Simulation summary

r2SCAN+rVV10 predicts that GeF2 (germanium difluoride) (P212121) has a net magnetization of 0.00 μB/atom.
r2SCAN gives CuMnO4V (Imma) a calculated band gap E_g of 0.83 eV.
LDA gives rock-salt KCl (Fm-3m) (at 8 GPa) (remark: doubtful) an average linear thermal expansion coefficient at room temperature of 9.862 ppm/K and a Grüneisen parameter at room temperature of 1.060. As measured, KCl (Fm-3m) at ambient pressure has a linear thermal expansion coefficient of 37.1 10⁻⁶/K and a Grüneisen parameter of 1.6 (298.15 K, thermodynamic).
HSE06+D3 gives Ga2SeTe2 (Imm2) a net magnetization of 0.00 μB/atom.